{"formula": "TlBa2PrCu2O7", "sg": "P4/mmm", "xc": "DFT (r2SCAN)", "atomic volume [Å^3/atom]": 14.8}
{"formula": "Li2VO2N", "sg": "C222_1, No. 20", "xc": "r²SCAN+rVV10", "calculated band gap E_g [eV]": 2.34}
{"formula": "YMoB3", "sg": "Cmcm, No. 63", "xc": "DFT (PBE)", "calculated band gap E_g [eV]": 0.00}
{"formula": "BaMg3In2", "sg": "P6/mmm, No. 191", "case": "wavelength: 250, thickness: 10", "xc": "DFT (PBEsol)", "color coordinate b*": -4, "CIE 1976 a,b chroma": 4, "solar absorptance α_s (flat surface) [%]": 31, "daylight transmittance at a film thickness of 10 nm [%]": 24, "hyperbolic bandwidth [eV]": 0.00, "polarization contrast in reflectance at 250 nm [points]": 2}
{"formula": "SBr2", "sg": "R-3", "xc": "r²SCAN+D4", "theoretical density [g/cm3]": 3.44, "energy above the lowest-energy combination of other phases [meV per atom]": 92}
{"formula": "TiAl9", "sg": "Cmmm", "xc": "DFT (PBE)", "ΔH_f [eV per atom]": -0.14}
{"formula": "CsGaO2", "sg": "C2/c, No. 15", "xc": "r²SCAN, of the electrons alone, at long wavelengths", "refraction index": 1.662, "n_max − n_min": 0.114}
{"formula": "ZnBr2", "sg": "R-3m", "experimental value": "a = 3.93, c = 18.77 Å (C19); ZnBr2 (orthorhombic): density = 4.2 g/cm³", "xc": "r²SCAN+D3(BJ)", "theoretical density [g/cm3]": 4.998, "mean nearest-neighbour distance [Å]": 2.610, "lattice constant a [Å]": 3.731, "avg. NN distance at the Zn site (6 neighbors) [Å]": 2.610}
{"formula": "GdHfN2", "sg": "Fd-3m", "xc": "DFT (PBE)", "atomic volume [Å^3/atom]": 13.3}
{"formula": "AlB2-type tantalum diboride", "sg": "P6/mmm, No. 191", "experimental value": "volume = 8.93 Å³/atom (diffraction)", "xc": "DFT (PBE)", "atomic volume [Å^3/atom]": 9.2}
{"formula": "GaAl4P4As", "sg": "R3m", "case": "(11-20) surface, 5.8 Å film", "xc": "AM05", "remark": "doubtful: it includes the strain energy of another functional's geometry", "surface energy γ [J/m^2]": 0.95}
{"formula": "lanthanum aluminum germanide", "sg": "I4_1md, No. 109", "case": "(001) biaxial strain, ε = +1.2%", "experimental value": "unstrained LaAlGe (LaPtSi-type tetragonal, I41md): a = 4.334, c = 14.81 Å (single crystal, 250 K, single-crystal x-ray diffraction)", "xc": "DFT (PBEsol)", "lattice constant a [Å]": 4.361, "unit cell dimension c [Å]": 14.63, "theoretical density [g/cm3]": 5.692, "mean nearest-neighbour distance [Å]": 2.723, "minimum distance from Al to its nearest neighbors [Å]": 2.454, "first-shell Al bond distance (max.) [Å]": 2.491}
{"formula": "LiBiTe2", "sg": "R-3m, No. 166", "xc": "r²SCAN+rVV10", "net magnetic moment μ [Bohr magnetons per atom]": 0.00}
{"formula": "PbHf2O5", "sg": "Amm2, No. 38", "xc": "hybrid DFT (HSE06)", "calculated band gap E_g [eV]": 3.65}
{"formula": "K2NaAuO2", "sg": "Ibam", "xc": "the Bethe-Salpeter equation (on r²SCAN's bands)", "Bethe-Salpeter binding energy E_b of the first singlet exciton [eV]": 0.730, "splitting between the lowest singlet and the lowest bright exciton [meV]": 169, "energy difference ΔE between the first non-dark singlet state and the lowest singlet state [meV]": 169, "total oscillator strength f_tot of the first bright exciton [per nm³]": 0.14, "lowest bright exciton oscillator strength for optimally polarised light [per nm³]": 0.4, "E(S_1) − E(T_1) [meV]": 326.0}
{"formula": "NaVF3", "sg": "Pnma, No. 62", "xc": "r²SCAN+U+rVV10", "theoretical density [g/cm3]": 3.63, "energy above the lowest-energy combination of other phases [meV per atom]": -12}
{"formula": "La3Al2", "sg": "P-3m1, No. 164", "xc": "DFT (r2SCAN)", "atomic volume [Å^3/atom]": 31.1}
{"formula": "GaB2N2P", "sg": "I-4m2, No. 119", "xc": "DFT (PBEsol)", "elastic stiffness constant C13 [GPa]": 135.2, "elastic stiffness constant C33 [GPa]": 415.1, "elastic stiffness constant C44 [GPa]": 195.9, "Poisson's ratio (Voigt–Reuss–Hill average)": 0.194, "empirically predicted hardness H_V [GPa]": 24.74, "aggregate compressional wave velocity V_P [km/s]": 9.956}
{"formula": "ordered PtGe0.5Si0.5", "sg": "P4/mmm, No. 123", "xc": "DFT (LDA)", "remark": "doubtful: it includes the strain energy of another functional's geometry", "ΔH_f [eV per atom]": -0.27}
{"formula": "ordered Mg0.5Zn0.5O", "sg": "P-6m2, No. 187", "case": "+2% uniaxial deformation along [1-100]", "xc": "DFT (PBEsol)", "lattice constant a [Å]": 3.514, "unit cell dimension c [Å]": 4.264, "theoretical density [g/cm3]": 4.504, "mean nearest-neighbour distance [Å]": 2.012, "minimum distance from Zn to its nearest neighbors [Å]": 2.013, "first-shell Zn bond distance (max.) [Å]": 2.132}
{"formula": "K2CuTaS4", "sg": "Fddd", "xc": "hybrid DFT (HSE06)", "calculated band gap E_g [eV]": 2.92}
{"formula": "ordered Zn0.5Cd0.5S0.75Se0.25", "sg": "Amm2, No. 38", "xc": "DFT (PBE)", "highest zone-center phonon frequency of the computed cell [1/cm]": 289.4, "enthalpy of mixing ΔH_mix from the Amm2 end members Zn4S3Se and Cd4S3Se [meV per atom]": 15.25}
{"formula": "Y12Co7", "sg": "Im-3", "xc": "DFT (r2SCAN)", "largest site-resolved magnetic moment [μ_B]": 1.88, "magnetization [T]": 0.03, "absolute value of the spin polarization at E_F [%]": 42, "energy change from FM to the most stable non-FM ordering [meV per magnetic atom]": 9}
{"formula": "ordered Sr0.5Ca0.5SO4", "sg": "Amm2, No. 38", "case": "start: r²SCAN", "xc": "GW (G0W0 from r²SCAN)", "calculated band gap E_g [eV]": 9.47}
{"formula": "ordered Ga0.5Al0.5N", "sg": "P4/mmm, No. 123", "case": "-3% uniaxial deformation along [001]", "xc": "DFT (LDA)", "minimum optical phonon frequency ω_min at the Γ point (imaginary modes negative) [1/cm]": 231.0}
{"formula": "Tl2CaO2", "sg": "R-3m, No. 166", "xc": "DFT (r2SCAN)", "ΔH_f [eV per atom]": -1.71}
{"formula": "tetragonal zirconium(II) hydride", "case": "-1.2% uniaxial deformation along [100]", "xc": "DFT (PBEsol)", "DOS within ~0.2 eV of E_F [states/eV per atom]": 0.210, "avg. Fermi velocity v_F [10⁵ m/s]": 4.306, "direction-averaged Drude plasma frequency [eV]": 3.682, "direction-averaged resistivity scaling figure of merit (ρ_0λ) [10⁻¹⁶ Ω m²]": 19.10, "energy difference ΔE with respect to the unstrained lattice [meV per atom]": 0.699, "uniaxial stress (tension positive) [GPa]": -1.868}
{"formula": "purple gold (AuAl2)", "case": "at 5 GPa", "experimental value": "AuAl2 (Fm-3m) at ambient pressure: volume = 18.00 Å³/atom (diffraction)", "xc": "EAM (force field)", "atomic volume [Å^3/atom]": 18.6}
{"formula": "ZrMo", "sg": "Pm-3m, No. 221", "xc": "DFT (PBE)", "atomic volume [Å^3/atom]": 18.6}
{"formula": "Sr2Ni3Sn3O12", "sg": "C2, No. 5", "xc": "DFT (r2SCAN)", "calculated minimum direct energy gap [eV]": 1.04}
{"formula": "CaIr2O4", "sg": "R-3m, No. 166", "xc": "r²SCAN+rVV10", "ΔH_f [eV per atom]": -1.27}
{"formula": "NiCu2In", "sg": "F-43m, No. 216", "xc": "DFT (PBEsol)", "DOS within ~0.2 eV of E_F [states/eV per atom]": 0.416, "avg. Fermi velocity v_F [10⁵ m/s]": 8.252, "elastic stiffness constant C11 [GPa]": 148.5, "elastic stiffness constant C12 [GPa]": 149.1, "elastic stiffness constant C44 [GPa]": 80.93, "direction-averaged Drude plasma frequency [eV]": 7.649}